Computed values

K$_2$NaSr$_2$GaAs$_2$Te$_2$ (No. 72) by r2SCAN meta-GGA => net magnetization 0.0 μ_B/atom
Li$_3$Sc$_5$S$_8$ (No. 166) by r2SCAN meta-GGA => net magnetization 0.0 μ_B/atom
SnGe6Si (I-42m) by r2SCAN meta-GGA => net magnetization 0.0 μ_B/atom
TiNbO$_4$ (No. 12) by r2SCAN+U => net magnetization 0.0 μ_B/atom
Mg$_2$PtIrO$_8$ (No. 65) by r2SCAN meta-GGA => net magnetization 0.0 μ_B/atom
Heusler Ni2MnSb (Fm-3m) by r2SCAN meta-GGA => net magnetization 1.1 μ_B/atom [lab value: saturation moment per atom 0.8175 μB (low-temperature magnetization)]
CrNb3Se8 (R3m) by r2SCAN+rVV10 => net magnetization 0.0 μ_B/atom
NbCoB (No. 62) by r2SCAN meta-GGA => net magnetization 0.1 μ_B/atom
Li4Sr2MgGe2N6 (C2/m) by r2SCAN meta-GGA => net magnetization 0.0 μ_B/atom
triclinic niobium trisulfide by r2SCAN+rVV10 => net magnetization 0.0 μ_B/atom
YGaN2 (Pbca) by r2SCAN meta-GGA => net magnetization 0.0 μ_B/atom
Rh$_4$SbTe$_3$ (No. 1) by r2SCAN meta-GGA => net magnetization 0.0 μ_B/atom
CrV2Se4S2 (P3m1) by r2SCAN+rVV10 => net magnetization 0.0 μ_B/atom
Cr(BF$_4$)$_2$ (No. 12) by r2SCAN+U+rVV10 => net magnetization 0.0 μ_B/atom
FeOCl (P2/c) by BEEF-vdW => net magnetization 0.0 μ_B/atom
Zr$_2$VSi$_2$ (No. 127), (100) slab, slab thickness = 6.6 Å by DFT (PBEsol) => net magnetization 0.5 μ_B/atom
Ca2MgFeSi4O12 (C2, no. 5) by r2SCAN+U => net magnetization 0.0 μ_B/atom
Ag$_2$BeSiTe$_4$ (No. 82) by HSEsol => net magnetization 0.0 μ_B/atom
ScZrSe$_2$ (No. 44) by r2SCAN meta-GGA => net magnetization 0.2 μ_B/atom
YFeNiSi$_2$ (No. 119) by r2SCAN meta-GGA => net magnetization 0.0 μ_B/atom
ScTiIr$_2$ (No. 225) by r2SCAN meta-GGA => net magnetization 0.2 μ_B/atom
Ac3Ni2GaO9 (P-3m1) by r2SCAN+U => net magnetization 0.1 μ_B/atom
V$_6$SnAs (No. 200) by r2SCAN meta-GGA => net magnetization 0.0 μ_B/atom
HgNiC4N4S4 (I-4) by vdW-DF-C09 => net magnetization 0.1 μ_B/atom